Crystal, Space group, System, Functional, Sommerfeld coefficient γ [mJ/(mol K²)], measured
CrMnTi, No. 107, -, PBEsol+DMFT, 4.773, -
AlCo2Si2, No. 164, +1% biaxial strain in the (0001) plane, PBEsol+DMFT, 4.190, -
TaCo5Zn4, P4/mmm, on the lattice of TaPd5Zn4, PBEsol+DMFT, 174.0, -
CoAg2Cu2, I4/mmm, +1% biaxial strain in the (001) plane, PBEsol+DMFT, 70.40, -
nickel diselenide (NiSe2), No. 12, +3.6% biaxial strain in the (001) plane, PBEsol+DMFT, 5.076, unstrained NiSe2 (Pa-3): Sommerfeld coefficient 8.49 mJ/(mol K²) (by heat capacity)
TiRhAs, P-62m, -, PBEsol+DMFT, 3.756, -
Ta5Fe, P4/mmm, -, PBEsol+DMFT, 15.330, -
WPd3, P63/mmc, -, PBEsol+DMFT, 7.676, -
FePtSc2 (110), No. 123, 9.0 Å film, PBEsol+DMFT, 58.24, -
AgGa2Pd2Y, No. 164, -, PBEsol+DMFT, 5.646, -
FePtRhV, No. 47, "+1% uniaxial strain along [001], other dimensions held", PBEsol+DMFT, 36.364, -
Al2C2NbZr3, No. 156, -, PBEsol+DMFT, 6.880, -
NbNiSi, No. 74, -, PBEsol+DMFT, 5.394, -
Co2Ag2Cu, C2/m, -, PBEsol+DMFT, 97.25, -
Au3InPd, No. 156, -, PBEsol+DMFT, 4.150, -
moly disilicide (MoSi2), No. 62, -, PBEsol+DMFT, 0.738, MoSi2 (I4/mmm): Sommerfeld coefficient 0.57 mJ/(mol K²) (low-temperature specific heat)
dimolybdenum nitride (Mo2N), No. 162, -, PBEsol+DMFT, 5.598, -
CNi2, No. 140, -, PBEsol+DMFT, 2.055, -
HfMoN3Zr, No. 187, -, PBEsol+DMFT, 9.888, -
D022 Ni3Ta, -, -, PBEsol+DMFT, 3.976, -
Co2IrNiSi4, No. 47, -, PBEsol+DMFT, 9.712, -
GdPd2In, Fm-3m, -1% biaxial strain in the (001) plane, PBEsol+DMFT, 5.416, -
VCo3, I4/mmm, -, PBEsol+DMFT, 24.476, -
FeNiSb2Zr4, No. 6, -, PBEsol+DMFT, 17.608, -